Calculated properties

Formula, Symmetry, Theory, Isobaric heat capacity Cp at 300 K (PBEsol) [J/(mol K)], expt.
CaCu4P2, P42/mnm, "PBEsol, quasi-harmonic to first order, at constant pressure, with the electrons' part, if any", 166.6, -
CeCo12B6, R-3m, "PBEsol, quasi-harmonic to first order, at constant pressure, with the electrons' part, if any", 393, -
tetragonal BiNPr2, P4/nmm, "PBEsol, quasi-harmonic to first order, at constant pressure", 93.2, -
tetragonal erbium orthotantalate (ErTaO4), I4_1/amd, "PBEsol, quasi-harmonic to first order, at constant pressure", 117.6, -
cubic ordered Ba0.5Ca0.5, Pm-3m, "PBEsol, quasi-harmonic to first order, at constant pressure, with the electrons' part, if any", 26.2, -
rhombohedral P2ThY, R-3m, "PBEsol, quasi-harmonic to first order, at constant pressure", 93.6, -
hexagonal AsHgRb, P6_3/mmc, "PBEsol, quasi-harmonic to first order, at constant pressure", 75.6, -
orthorhombic B6GdMn2, Immm, "PBEsol, quasi-harmonic to first order, at constant pressure, with the electrons' part, if any", 148.5, -
tetragonal AlGaLi4Mg2, P-4m2, "PBEsol, quasi-harmonic to first order, at constant pressure", 186.4, -
cubic Cu4DyMg, F-43m, "PBEsol, quasi-harmonic to first order, at constant pressure, with the electrons' part, if any", 147.6, -
tetragonal IrLaSi3, I4mm, "PBEsol, quasi-harmonic to first order, at constant pressure", 114.5, "heat capacity 106 J/(mol K) (BaNiSn3-type tetragonal, ceramic, 300 K, relaxation calorimetry)"
monoclinic molybdenum diphosphide (MoP2), C2/m, "PBEsol, quasi-harmonic to first order, at constant pressure, with the electrons' part, if any", 64.5, -